DFT results

According to r2SCAN, Li2Mg5Hf10N16 (R-3m) has a volume of 11 Å³ per atom.
According to SevenNet-0 (machine-learned potential), LuY3La2O9 (Cm, #8) has a volume of 15 Å³ per atom.
According to r2SCAN, CoCr3Ba2As4 (C2/m, #12) has a volume of 24 Å³ per atom.
According to r2SCAN, NbPaN2 (R-3m, #166) has a volume of 13 Å³ per atom.
According to PBEsol, WMoN2 (P-6m2) has a volume of 10 Å³ per atom.
According to r2SCAN+D4, AsSeCl (P21/c) has a volume of 27 Å³ per atom.
Experimentally, unstrained NaF (Fm-3m) has a volume of 12.44 Å³/atom (303 K, diffraction). According to PBE+D3, B1 sodium fluoride (uniaxially strained by +1% along [111]) has a volume of 12 Å³ per atom.
As measured, WC (P-6m2) at ambient pressure has a volume of 10.32 Å³/atom (diffraction). According to PET-OMat-S (machine-learned potential), hexagonal tungsten carbide (at 7.5 GPa) has a volume of 10 Å³ per atom.
At the r2SCAN level, ZrBeB (Pmmm) shows a volume of 12 Å³ per atom.
According to r2SCAN, PdSiSe (Pca21) has a volume of 18 Å³ per atom.
When unstrained RuAl (Pm-3m) is measured, the volume is 13.39 Å³/atom (diffraction). At the PBE level, CsCl-type ruthenium aluminide (-1% biaxial strain parallel to (001)) shows a volume of 13 Å³ per atom.
At the r2SCAN+rVV10 level, ZrI2Cl (Cmcm) shows a volume of 35 Å³ per atom.
At the revPBE level, NbZrN2 (P-6m2, #187) shows a volume of 12 Å³ per atom.
According to PBE, Li5NaSb2 (P3m1, #156) has a volume of 21 Å³ per atom.
In the lab, SnO2 (P42/mnm) shows a volume of 11.91 Å³/atom (diffraction). At the PBE level, cassiterite (tin dioxide) shows a volume of 13 Å³ per atom.
According to LDA, AlFe2V (Fm-3m, #225) has a volume of 11 Å³ per atom.
According to r2SCAN, Ni12Fe5La2 (P63/mmc, #194) has a volume of 13 Å³ per atom.
In experiments on BiSBr (Pnma), the volume is 26.00 Å³/atom (diffraction). According to optB86b-vdW, demicheleite-(Br) (bismuth sulfobromide) has a volume of 27 Å³ per atom.
At the PET-OMat-S (machine-learned potential) level, AlNb2C MAX phase (P63/mmc, #194) (-3% biaxial strain parallel to (10-10)) shows a volume of 14 Å³ per atom.
According to r2SCAN, Co2CsS2 (I4/mmm, #139) has a volume of 21 Å³ per atom.
According to r2SCAN+rVV10, Mo2AuS4Br (Pmc21, #26) has a volume of 21 Å³ per atom.
As measured, HgY (Pm-3m) has a volume of 24.96 Å³/atom (diffraction). According to LDA, HgY (Pm-3m, #221) has a volume of 24 Å³ per atom.
According to r2SCAN, Tl2Mg2Ba (I4/mmm, #139) has a volume of 30 Å³ per atom.
At the r2SCAN level, IrRuMnSb (F-43m, #216) shows a volume of 15 Å³ per atom.